DFT results

Within r²SCAN, the zirconium carbide Zr6C5 (C2/m) is found to have a r2SCAN logarithmically averaged phonon energy ħω_log of 40.0 meV and a λep⟨(ħω)²⟩ with the r²SCAN functional of 662 meV².
Within M08-HX, AuAg3TeSe (R3) (-1.6% biaxial strain in the (0001) plane) is found to have a theoretical band-gap energy of 3.62 eV.
Ba6PtAu intermetallic (P-31c) was studied in r²SCAN, where its G equals 7.7 GPa, its E-modulus equals 19.5 GPa, its negative ratio of transverse to axial strain equals 0.26, its ρ equals 4.86 g/cm³, its bulk modulus under hydrostatic loading equals 13.6 GPa and its universal anisotropy equals 0.18.
Interstitial F in LiAuF4 (C2/c) was studied in r2SCAN with HSE06 band edges, where its luminescence band width at room temperature for capture of a hole by the defect with charge -1 equals 0.56 eV.
Within r2SCAN + spin-orbit coupling, Ga2PtIrCo2Mn2 (P-4m2) is found to have a MAE density of -0.94 MJ/m³ and a spin magnetisation of 1.06 T.
Zr2Au3 intermetallic (P4/nmm) was studied in r²SCAN, where its bulk modulus B equals 151 GPa.
Ni3CuAl6 intermetallic (P3m1) was studied in r²SCAN, where its heat of formation equals -0.56 eV atom⁻¹.
Within r²SCAN, PrP3O9·3H2O (P-6) (remark: has imaginary modes; without LO-TO splitting) is found to have a highest-frequency Γ mode without LO–TO splitting of 3726 cm-1.
RhPd8Pt2 (C2/m) was studied in r²SCAN, where its electron occupation of the 4d subshell per rhodium atom equals 8.1, its Rh 4d-band center vs. EF (occupied states) equals -2.57 eV, its electron occupation of the 4d subshell per palladium atom equals 9.2, its Pd 4d-band center vs. EF (occupied states) equals -2.76 eV, its electron occupation of the 5d subshell per platinum atom equals 8.9 and its Pt 5d-band center vs. EF (occupied states) equals -3.07 eV.
Within r²SCAN, CrFeP (P21/m) is found to have a volume of 11.7 Å^3/atom. Experiment gives CrFeP (Pnma) a volume of 11.55 Å³/atom (diffraction).
Within PET-OMAD-S+D3(BJ) (machine-learned potential), Y3AlO6 (R3) (at 9 GPa) is found to have a volume of 11.5 Å^3/atom.
YGeTaO6 (P312) was studied in N12, where its elastic stiffness coefficient c33 equals 202.1 GPa, its elastic stiffness coefficient c44 equals 80.52 GPa, its median ħω of optical transitions equals 8.703 eV, its ν_VRH equals 0.298, its polycrystalline longitudinal sound velocity equals 6.352 km s⁻¹ and its transverse acoustic velocity vT in polycrystalline form equals 3.408 km s⁻¹.
Pb2PdCl6 (P21/c) was studied in r2SCAN+rVV10, where its theoretical band-gap energy equals 1.60 eV.
C2/c Ta2O5(100) on F-43m AlAs(110) was studied in r2SCAN+rVV10 with HSE06 band edges, where its valence band offset Ev(Ta2O5) − Ev(AlAs) equals -3.50 eV and its conduction band offset Ec(Ta2O5) − Ec(AlAs) equals -0.79 eV.
Within r²SCAN, Ag4Al5 intermetallic (Cm) is found to have a ħω_p (intraband, unscreened) of 6.69 eV, a smallest principal Drude plasma energy ħω_p of 5.89 eV, a lowest plasmon excitation energy of 13.33 eV, a plasmonic FOM (−Re ε/Im ε) at 633 nm of 0.84, a fraction of incident sunlight absorbed by an opaque specimen of 22 % and a visible light transmission (VLT) through a 10 nm film of 14 %.
Ag3Zn7Ga2 intermetallic (P2/m) was studied in r²SCAN, where its ε2 at 0.5 eV excluding the intraband (Drude) term equals 122, its ε2 at 0.75 eV excluding the intraband (Drude) term equals 97, its ε2 at 1 eV excluding the intraband (Drude) term equals 70, its ε2 at 1.25 eV excluding the intraband (Drude) term equals 55, its ε2 at 1.5 eV excluding the intraband (Drude) term equals 45 and its ε2 at 2 eV excluding the intraband (Drude) term equals 24.
Within r2SCAN shifted to the HSE06 gap, BaBAsO5 (P3121) is found to have a static index of refraction (electronic only) of 1.70, a high-frequency dielectric constant of 2.89, an index of refraction at 589 nm of 1.72, a zero-frequency electronic birefringence Δn(0) of 0.025, a Δn(589 nm) of 0.026 and an Abbe number Vd of 63.
the lanthanum aluminum silicide LaAl2Si2 (P-3m1) (+2% biaxial strain in the (0001) plane) was studied in PET-MAD-S 1.6 (machine-learned potential), where its strain energy Es equals 6.509 meV per atom and its mean in-plane stress (negative in compression) equals 2.306 GPa.
GaSi3C3N (Pm) was studied in r²SCAN, where its heat of formation equals -0.40 eV atom⁻¹.
Within HSE06 with r2SCAN's spin-orbit shift, GaSe/MgAl2S4 bilayer is found to have a theoretical band gap Eg of MgAl2S4 of 3.018 eV and a theoretical band gap Eg of GaSe of 2.983 eV.
Within r2SCAN with HSE06 band edges, a H interstitial in ordered Mg0.125Zn0.875Se (F-43m) (in the growth that favours it most) is found to have a defect formation energy at the valence band maximum (q = +1) of 0.73 eV and a defect formation energy at the valence band maximum (q = -1) of 3.95 eV.
Sc13Hf3 (Amm2) was studied in r²SCAN, where its heat of formation equals 0.01 eV atom⁻¹.
Within HSE, the (010) facet of monoclinic CsHSO4 (outermost layer half a plane of O, subsurface O, from the bulk band edges) is found to have a CBM depth below vacuum of 0.91 eV.
Within r²SCAN, the magnesium antimonide Mg8Sb (I4/mmm) is found to have a principal component of the electric field gradient at the antimony site of -6.76 ×10²¹ V/m², an antimony electric field gradient (EFG) asymmetry parameter of 0.00, a magnitude of CQ(Sb) of 88.7 MHz and a highest ν_NQR(Sb) of 26.6 MHz.
Within r²SCAN, the vacancy-Ga pair (V_In–Ga_In) in c-In2O3 is found to have a binding energy of the complex for (Ga_In-V_In) (q = 0) formed from Ga_In (q = 0) + V_In (q = 0) (positive means attraction) of 0.43 eV, a binding energy of the complex for (Ga_In-V_In) (q = -1) formed from Ga_In (q = 0) + V_In (q = -1) (positive means attraction) of 0.34 eV and a binding energy of the complex for (Ga_In-V_In) (q = -3) formed from Ga_In (q = 0) + V_In (q = -3) (positive means attraction) of 0.03 eV.
Within r²SCAN, the manganese silicide Mn2Si (P63/mmc) is found to have a volume of 12.6 Å^3/atom.
Within r2SCAN+U, the cesium actinium plutonium oxide Cs3Ac3PuO8 (R-3m) is found to have an electron occupation of the 6d subshell per plutonium atom of 1.4, a barycentre of the filled part of the Pu 6d band referenced to the valence band edge Ev of -2.77 eV, an electron occupation of the 5f subshell per plutonium atom of 4.8, a barycentre of the filled part of the Pu 5f band referenced to the valence band edge Ev of -1.28 eV, an electron occupation of the 2p subshell per oxygen atom of 4.8 and a barycentre of the filled part of the O 2p band referenced to the valence band edge Ev of -2.08 eV.
Within LDA, the cesium calcium tantalum oxide CsCa2TaO5 (Immm) is found to have an ε∞ (isotropic average) of 4.287 and a long-wavelength index of refraction (isotropic average) of 2.071.
Within r2SCAN+rVV10, the nickel gallium sulfide NiGa2S4 (C2/m) is found to have a net magnetic moment μ of 0.00 μ_B/atom.
C12H24Br2N6S3Zn (R3) was studied in r2SCAN+rVV10 shifted to the HSE06 gap, where its static index of refraction (electronic only) equals 1.77, its high-frequency dielectric constant equals 3.12, its index of refraction at 589 nm equals 1.80, its zero-frequency electronic birefringence Δn(0) equals 0.056, its Δn(589 nm) equals 0.062 and its Abbe number Vd equals 30.
Within r²SCAN, the scandium rhodium phosphide ScRhP (P-62m) is found to have a minimum Rh–P interatomic distance of 2.45 Å and a minimum Sc–P interatomic distance of 2.68 Å.
ZrAgZn2 intermetallic (Cmcm) was studied in r²SCAN, where its real permittivity ε′ at 633 nm equals -1.4 and its ε2 at 633 nm equals 20.